DFT results

* orthorhombic LaAuO3 (lanthanum gold oxide) (space group Pbcm): HSE06 volume 15.1 Å³/atom [observed: volume = 15.02 Å³/atom (diffraction)]
* LaCoNiAs2 (space group I-4m2), -3% uniaxial strain along [001]: PBEsol volume 16.5 Å³/atom